Computed values

## A15 Ti3Ir, uniaxially strained by +1% along [001]
r²SCAN+SOC results
volume: 15.6 Å³ per atom
expt.: unstrained Ti3Ir (Pm-3n): volume 15.71 Å³/atom (diffraction)

## D023 MgAg3 in I4/mmm
DFT (r2SCAN) results
absorption of a small sphere in water (400 to 700 nm): 28 μm²/μm³
absorption of a small sphere in water (700 to 1350 nm): 0.66 μm²/μm³

## platinum gold fluoride PtAu2F6 in P2_1/c, #14, n-type carriers
HSE06+SOC results
highest power factor over relaxation time (300 K): 13 ×10¹⁰ W/(m K² s)
highest power factor over relaxation time (600 K): 28 ×10¹⁰ W/(m K² s)
highest power factor over relaxation time (900 K): 38 ×10¹⁰ W/(m K² s)

## MgNiAl in Pnma
DFT (r2SCAN) results
calculated band gap: 0.00 eV

## cesium thallium neptunium oxide Cs2Tl3NpO6 in C2/m, #12
DFT (r2SCAN) results
energy above hull: 65 meV/atom
cohesive energy: 4.22 eV/atom
density: 7.49 g/cm³
formation energy with spin-orbit coupling: -1.801 eV/atom

## MgMn3SeSTe2 in Pm, on the lattice of MgCd3SeSTe2
DFT (r2SCAN) results
largest spin moment on one atom: 4.575 μB

## LiAlTe2 in I-42d, N on Te's site
r²SCAN+rVV10 with HSE06 band edges results
remark: further charges may be stable
zero phonon line (electron capture at charge 0): 2.50 eV
relaxation energy (electron capture at charge 0): 0.63 eV
mean phonon energy (electron capture at charge 0): 27 meV
lower bound on the Huang Rhys factor (electron capture at charge 0): 23.5
classical barrier to nonradiative capture (electron capture at charge 0): 1.41 eV
emission peak if radiative (electron capture at charge 0): 1.88 eV

## yttrium trifluoride in Cmcm, #63, holes
HSE06+SOC results
Seebeck coefficient at 300 K (doping 1e+18 per cm³): 732 μV/K
Seebeck coefficient at 300 K (doping 1e+19 per cm³): 534 μV/K
Seebeck coefficient at 300 K (doping 1e+20 per cm³): 343 μV/K
Seebeck coefficient at 300 K (doping 1e+21 per cm³): 182 μV/K

## Zr4Mo4Al3Ga in Amm2
DFT (PBEsol) results
density of states within about 0.4 eV of the Fermi level: 0.525 states/eV per atom

## a-(SiO2)0.72(ZnO)0.28
r²SCAN+rVV10 results
remark: a learned potential made the glass; this method failed its lab check; its conductivities tend to be low
Allen-Feldman thermal conductivity at 300 K: 0.757 W/(m K)
thermal diffusivity at 300 K: 0.411 mm²/s

## cobalt(II) pyrovanadate in C2/m, #12
r²SCAN+U results
remark: without LO-TO splitting
highest zone-center phonon frequency: 909 cm⁻¹

## barium strontium neptunium nitride BaSr2Np3N8 in R3m, #160
DFT (r2SCAN) results
electrons per atom (filled shells, N 2p): 3.9
band centre from the valence band top (filled shells, N 2p): -1.98 eV

## antimony(III) sulfide in P2_1/c, #14, under biaxial strain of +1.6% in the (010) plane
r²SCAN+D3(BJ) results
lowest optical phonon at the zone centre (negative if imaginary): 28.00 cm⁻¹

## calcium bismuth sulfide CaBi2S4 in R-3m, #166
vdW-DF2 results
formation energy: -1.04 eV per atom

## BaZnGa2Ge in Imm2
DFT (r2SCAN) results
remark: metallic, and in good metals electrons carry most of the heat
bulk over shear modulus: 1.53
longitudinal sound speed: 4.09 km/s
transverse sound speed: 2.42 km/s
mean sound speed: 2.68 km/s
Debye temperature: 285 K
minimum lattice thermal conductivity: 0.63 W/(m K)

## barium silver uranium sulfide Ba3AgUS6 in R-3c, #167, (01-12) surface, terminated by a half-occupied layer of BaAg over S
r²SCAN+rVV10 results
moment within spheres of topmost atoms (U): 1.17 μB

## MnGe(BO3)2 in R-3, #148
r²SCAN+U results
isochoric specific heat at 298 K: 0.618 J/(g K)

## intermetallic MnFe4Co15 in P4/mmm, #123
SOGGA results
net magnetic moment: 1.86 μB per atom

## (110)-oriented NaLi2AsO4 surface in Pmn2_1, #31, 8.4 Å thick film
DFT (r2SCAN) results
calculated smallest direct gap: 4.819 eV

## SrFeP2O7 in P2_1/c, #14
r²SCAN+U and HSE06 results
strongest infrared line: 1104 cm-1
strongest infrared line's intensity: 1184 km/mol
total infrared intensity: 7295 km/mol
highest polar longitudinal frequency: 1205 cm-1

## calcium silver zirconium fluoride CaAg2ZrF8 in Pmmm, #47
hybrid DFT (HSE06) results
calculated band gap: 4.53 eV

## calcium lanthanum palladium silicide CaLaPd5Si2 in P4/mmm, #123
DFT (r2SCAN) results
volume: 18.0 Å³ per atom

## HfZrSe2Te2 in Cm, #8, under biaxial strain of -1.5% in the (100) plane
r²SCAN+D3(BJ) results
lowest optical phonon at the zone centre (negative if imaginary): 61.94 cm⁻¹

## intermetallic Cs3AgPb4 in Pmmn, #59
DFT (r2SCAN) results
field gradient Vzz (Ag): -15.8 ×10²¹ V/m²
field gradient's asymmetry (Ag): 0.08

## Heusler Fe2TiSi
DD-r²SCANH results
excess of the least direct gap over the band gap by DD-r2SCANH: 0.04 eV

## calcium gallium antimonide CaGaSb2 in P2_1/c, #14
DFT (r2SCAN) results
net magnetic moment: 0.00 μB per atom

## lithium silver fluoride LiAgF2 in C2/m, #12
DFT (r2SCAN) results
nearest neighbours (Li–F): 2.02 Å
nearest neighbours (Ag–F): 2.13 Å

## ScGe2SbTe5 in P3m1, #156, under biaxial strain of -1% in the (0001) plane
r²SCAN+rVV10 results
calculated band gap: 0.41 eV

## Sr2Ge4Sb3As in Cm, #8
DFT (r2SCAN) results
lowest optical phonon at the zone centre (negative if imaginary): 41.31 cm⁻¹

## intermetallic Mn4FeRh5 in P4/mmm, #123
DFT (r2SCAN) results
electrons per atom (filled shells, Mn 3d): 5.5
band centre from the Fermi level (filled shells, Mn 3d): -2.57 eV
electrons per atom (filled shells, Fe 3d): 6.4
band centre from the Fermi level (filled shells, Fe 3d): -3.82 eV
electrons per atom (filled shells, Rh 4d): 8.4
band centre from the Fermi level (filled shells, Rh 4d): -2.59 eV

## Fe4OF6 in C2/c, #15
r²SCAN+U shifted to the HSE06 gap results
refractive index at long wavelengths: 1.66
electronic permittivity: 2.74
refractive index at 589 nm: 1.68
birefringence at long wavelengths: 0.017
birefringence at 589 nm: 0.018
Abbe number: 40

## BeCdSeTe in Pmm2, #25, +1.5% biaxial strain parallel to (100), zero out-of-plane strain
PET-MAD-S 1.6 (machine-learned potential) results
lowest optical phonon at the zone centre (negative if imaginary): 66.33 cm⁻¹